First-principles data

Calculations on Sr2LaNp3N8 [Cm] with HSE06 yield a theoretical band gap E_g of 1.74 eV. With LDA, we obtain for C12H12N2Te2 [P-1] (at 2 GPa) a theoretical band gap E_g of 0.95 eV. Calculations on LiLu2NbO6 [P21/c] (-1.6% biaxial strain in the (010) plane) with HSE06 yield a theoretical band gap E_g of 5.25 eV. Calculations on ordered Nb2Te2Se0.5S0.5 [Cm] (1 + 1 superlattice) with PBEsol yield a theoretical band gap E_g of 0.00 eV. Calculations on Sr8SnPbO12 [R-3] (+2% uniaxial strain along [11-20], other dimensions held) with HSE06 yield a theoretical band gap E_g of 3.65 eV. With HSE06, we obtain for La3YSc4O12 [Pm] a theoretical band gap E_g of 5.92 eV. With r2SCAN, we obtain for Ra2Mn3Sb2O2 [I4/mmm] a theoretical band gap E_g of 0.00 eV. With HSE06, we obtain for Ca2Sn [Fm-3m] (on the lattice of Ca2Ge) a theoretical band gap E_g of 0.97 eV. In the lab, unstrained Ca2Sn (Pnma) shows a band gap of 0.9 eV (298 K, from conductivity slope or optical absorption edge, not stated which). Calculations on HfTiSiO6 [P21212] with r2SCAN yield a theoretical band gap E_g of 2.68 eV. Calculations on BaCa5Sr3Mg3 [Cmm2] with PBEsol yield a theoretical band gap E_g of 0.00 eV. Calculations on kyanite (Al2SiO5) [P-1] with PBE0 yield a theoretical band gap E_g of 8.48 eV. Experiment gives it a band gap of 9.4 eV (kyanite, 300 K, normal-incidence specular reflectance). Calculations on CoNi3Ge2 [P4mm] (on the lattice of PtNi3Ge2) with PBEsol+DMFT yield a theoretical band gap E_g of 0.00 eV. With HSE06, we obtain for Pr5Si3N9 [Cmce] (remark: 4f levels left out) a theoretical band gap E_g of 2.69 eV. With r2SCAN, we obtain for TiGa2Al2 [I4/mmm] a theoretical band gap E_g of 0.00 eV. With HSE06, we obtain for NpBrCl2 [Cc] a theoretical band gap E_g of 3.13 eV. Calculations on KCoB4O6F3 [P21/c] with HSE06 yield a theoretical band gap E_g of 5.09 eV. With HSE06, we obtain for ordered Cu2Sn0.5Ge0.5Te3 [Cm] a theoretical band gap E_g of 0.00 eV. Calculations on Hf3Cu2Zn [P4/mmm] with HSE06 yield a theoretical band gap E_g of 0.00 eV. Calculations on NbMoSi(10-10) surface [P-62m] (11.9 Å film) with r2SCAN+SOC yield a theoretical band gap E_g of 0.00 eV. Calculations on CS14 [R-3m] (at 3 GPa) with HSE06+D3(BJ) yield a theoretical band gap E_g of 3.22 eV. Calculations on Rh2Ni7 [Fmmm] with r2SCAN yield a theoretical band gap E_g of 0.00 eV. With HSE06, we obtain for TlAc2CoO6 [P4mm] a theoretical band gap E_g of 2.51 eV. Calculations on CaFeOSe [P21] with PBEsol yield a theoretical band gap E_g of 0.35 eV. Experimentally, CaFeOSe (orthorhombic layered, corner-shared FeSe2O2 tetrahedra, Pnma) has a band gap of 1.83 eV (single crystal, 300 K, single-crystal optical absorption). With DSH, we obtain for CaC2-type BaO2 a theoretical band gap E_g of 5.47 eV.